Simulation summary

We ran r²SCAN on KAgBi in P-6m2 and found that its bulk modulus B0 is 28 GPa.

When B2 RuAl in Pm-3m (+1.5% biaxial strain in the (111) plane) is calculated with PET-MAD-S 1.6 (machine-learned potential), the E_strained − E_unstrained is 7.225 meV per atom and the average in-plane stress (σxx + σyy)/2 (tensile > 0) is 5.724 GPa.

We ran vdW-DF-cx on CaInBr3 in Cmcm and found that its E_f is -1.52 eV per atom.

We ran GGA-PBEsol on LiZnP in F-43m and found that its lattice thermal conductivity at 300 K, averaged over x, y and z is 10.13 W/m-K and its isotropic average of the lattice thermal conductivity tensor at 300 K in the absence of isotopic disorder is 10.35 W/m-K.

When AlB2-type yttrium diboride in P6/mmm is calculated with PET-MAD-S 1.6 (machine-learned potential), the E_f is -0.66 eV per atom.

We ran r²SCAN on Ba4Cu2ZnMoO10 in Fmm2 (remark: the magnetic order is undecided) and found that its magnetic moment is 0.04 μ_B/atom.

We ran r2SCAN+rVV10 on GaZrS in P4/nmm and found that its magnetic moment is 0.00 μ_B/atom.

We ran GGA-PBE on B2 CoAl in Pm-3m and found that its ρ is 6.15 g cm⁻³, its ΔE vs. competing phases is -174 meV per atom, its cohesive energy is 4.82 eV per atom and its electronic density of states at the Fermi level N(EF) is 0.38 per eV per atom. In experiments on it, the density is 6.07 g/cm³ (pycnometric).

We ran HSE on pyrophanite (MnTiO3) in R-3 and found that its largest local moment is 4.17 μ_B, its magnetization is 0.00 T and its energy by which FM order is favored over the best competing order is -39 meV per magnetic atom. Measurements on it find an ordered moment of 4.55 μB (for Mn, at 4.2 K, by neutron diffraction).

We ran GGA-PBE on MoP in P-6m2 (at 6 GPa) and found that its DOS near EF (about ±0.2 eV) is 0.365 states/eV per atom, its ⟨vF⟩ is 6.530 10⁵ m/s, its direction-averaged ωp is 5.676 eV, its free-carrier plasma energy in the ab plane is 5.361 eV, its Drude plasma frequency for light polarized along c is 6.258 eV and its directionally averaged resistivity–mean free path product is 10.93 10⁻¹⁶ Ω m².

We ran r²SCAN on Hf2TiC2N in P-3m1 and found that its basal-plane ρλ is 12.62 10⁻¹⁶ Ω m², its (ρλ)_c is 29.36 10⁻¹⁶ Ω m², its polycrystalline Poisson's ratio ν (Hill average) is 0.190, its polycrystalline longitudinal elastic wave velocity vl is 7.000 km/s, its polycrystalline transverse sound velocity is 4.332 km/s and its θD from elastic constants is 630.5 K.

We ran GGA-PBEsol on molybdenum dihydride in I4/mmm (on the lattice of TiH2) and found that its phonon-limited basal-plane resistivity at 300 K is 21.66 μΩ·cm, its phonon contribution to the c-axis resistivity at 300 K is 25.48 μΩ·cm, its electron-phonon coupling parameter is 0.989 and its electronic mean free path at T = 300 K is 2.615 nm.

We ran Tersoff (force field) on 3C-carborundum in F-43m (-0.8% uniaxial strain along [110]) and found that its V/N is 10.3 Å³ per atom. Measurements on unstrained SiC (F-43m) find a volume of 10.35 Å³/atom (diffraction).

We ran PBE+D3(BJ) on a sheet of W2SSe3 in P2/m (1 layer) and found that its cleaving energy is 0.57 J m⁻².

We ran GGA-PBE on B2 AuZn in Pm-3m (-0.5% uniaxial strain along [111]) and found that its lowest optical phonon frequency at Γ (imaginary shown as negative) is 142.2 1/cm.

When VAsO4 in I4_1md is calculated with r2SCAN+U, the largest local moment is 1.45 μ_B, the magnetization is 0.00 T and the energy by which FM order is favored over the best competing order is -6 meV per magnetic atom.

We ran GGA-PBE on α-GeTe in R3m (+1.5% biaxial strain in the (0001) plane) and found that its reciprocal of the direction-averaged inverse hole effective mass is 0.248 m_0, its E_strained − E_unstrained is 3.264 meV per atom and its average in-plane stress (σxx + σyy)/2 (tensile > 0) is 1.273 GPa. Measurements on GeTe (R3m) find a hole mass of 0.3 m_e (2e+20 carriers per cm³, density-of-states).

When LiBaNbSe4 in I-4 is calculated with r2SCANh, the computed electronic band gap is 2.06 eV.

When chalcopyrite magnesium silicon arsenide is calculated with r²SCAN, the elastic stiffness c13 is 54.09 GPa, the elastic stiffness c33 is 76.69 GPa, the elastic stiffness c44 is 47.51 GPa, the polycrystalline Poisson's ratio ν (Hill average) is 0.289, the polycrystalline longitudinal elastic wave velocity vl is 5.505 km/s and the polycrystalline transverse sound velocity is 3.001 km/s.

When Ca4OF6 in P6_3mc is calculated with r²SCAN, the r2SCAN high-frequency relative permittivity is 2.38.

When AgNi(HF2)F4 in P-1 is calculated with r2SCAN+U, the E_f is -1.67 eV per atom.

When In4Sn in R3m is calculated with r²SCAN, the ρ is 7.19 g cm⁻³, the ΔE vs. competing phases is 31 meV per atom, the cohesive energy is 2.54 eV per atom and the electronic density of states at the Fermi level N(EF) is 0.44 per eV per atom.

When inverse trirutile Cr2WO6 in P42/mnm is calculated with HSE, the V/N is 10.3 Å³ per atom. When it is measured, the volume is 10.28 Å³/atom (diffraction).

When MnSiN2 in Pna21 is calculated with r²SCAN, the maximum altermagnetic splitting ΔE_max is 0.15 eV, the mean altermagnetic spin-splitting energy ⟨ΔE⟩ is 0.024 eV and the E(lowest non-altermagnetic order) − E(lowest altermagnetic order) is 35.9 meV per magnetic atom.